Simulation summary

Sr2GeTcO6 (P63/mmc) by DFT (r2SCAN) => largest atomic magnetic moment 1.38 μB, saturation magnetic polarisation Js 0.00 T, magnetic energy difference ΔE = E_other − EFM (lowest-energy other order) -73 meV per magnetic atom
Ti2MnPtSb2 (R3m) by DFT (r2SCAN) (remark: the magnetic order is undecided) => largest atomic magnetic moment 2.47 μB, saturation magnetic polarisation Js 0.10 T, absolute spin polarisation at the Fermi level 99 %
Li10Co2O7 (I-4m2) by DFT (r2SCAN) => largest atomic magnetic moment 2.32 μB, saturation magnetic polarisation Js 0.00 T, magnetic energy difference ΔE = E_other − EFM (lowest-energy other order) -92 meV per magnetic atom
Li8Fe3Pd9 (Pmmm) by DFT (r2SCAN) => largest atomic magnetic moment 3.45 μB, saturation magnetic polarisation Js 0.51 T, absolute spin polarisation at the Fermi level 49 %, magnetic energy difference ΔE = E_other − EFM (lowest-energy other order) 9 meV per magnetic atom
IrOF3 (Cc) by DFT (r2SCAN) => largest atomic magnetic moment 0.78 μB, saturation magnetic polarisation Js 0.00 T, magnetic energy difference ΔE = E_other − EFM (lowest-energy other order) -8 meV per magnetic atom
GaCr3O6 (R3) by DFT-PBE => largest atomic magnetic moment 2.36 μB, saturation magnetic polarisation Js 0.35 T, magnetic energy difference ΔE = E_other − EFM (lowest-energy other order) -67 meV per magnetic atom
YPaOs2Ge4 (Immm) by DFT (r2SCAN) (remark: the magnetic order is undecided) => largest atomic magnetic moment 0.33 μB, saturation magnetic polarisation Js 0.00 T, absolute spin polarisation at the Fermi level 0.0 %, magnetic energy difference ΔE = E_other − EFM (lowest-energy other order) -1.3 meV per magnetic atom
UON (R-3m) by r2SCAN+rVV10 => largest atomic magnetic moment 1.07 μB, saturation magnetic polarisation Js 0.31 T, magnetic energy difference ΔE = E_other − EFM (lowest-energy other order) 7 meV per magnetic atom
NaVP2S6 (Fdd2) by DFT (r2SCAN) => largest atomic magnetic moment 1.71 μB, saturation magnetic polarisation Js 0.10 T, magnetic energy difference ΔE = E_other − EFM (lowest-energy other order) 1 meV per magnetic atom
CsNa2FeF6 (R-3) by r2SCAN+U => largest atomic magnetic moment 4.10 μB, saturation magnetic polarisation Js 0.00 T, magnetic energy difference ΔE = E_other − EFM (lowest-energy other order) -1 meV per magnetic atom
Ta2V3Ga (Cm) by DFT (r2SCAN) (remark: the magnetic order is undecided) => largest atomic magnetic moment 0.31 μB, saturation magnetic polarisation Js 0.00 T, absolute spin polarisation at the Fermi level 0.0 %, magnetic energy difference ΔE = E_other − EFM (lowest-energy other order) -0.8 meV per magnetic atom
Li5Cr3O8 (C2) by DFT (r2SCAN) => largest atomic magnetic moment 2.00 μB, saturation magnetic polarisation Js 0.61 T, magnetic energy difference ΔE = E_other − EFM (lowest-energy other order) 6 meV per magnetic atom
copper(II) molybdate (P-1) by DFT (r2SCAN) => largest atomic magnetic moment 0.68 μB, saturation magnetic polarisation Js 0.12 T, magnetic energy difference ΔE = E_other − EFM (lowest-energy other order) 2 meV per magnetic atom
YOsO4 (P2/c) by DFT (r2SCAN) => largest atomic magnetic moment 1.15 μB, saturation magnetic polarisation Js 0.00 T, magnetic energy difference ΔE = E_other − EFM (lowest-energy other order) -205 meV per magnetic atom
Fe2Hf2Ta2O11 (P-1) by DFT-PBE => largest atomic magnetic moment 3.25 μB, saturation magnetic polarisation Js 0.00 T, magnetic energy difference ΔE = E_other − EFM (lowest-energy other order) -58 meV per magnetic atom
Mn3ReO6 (P21/c) by r2SCAN+U => largest atomic magnetic moment 4.13 μB, saturation magnetic polarisation Js 0.00 T, magnetic energy difference ΔE = E_other − EFM (lowest-energy other order) -23 meV per magnetic atom [experimental value: ordered moment = 4.5 μB (for Mn, 10 K, powder neutron diffraction)]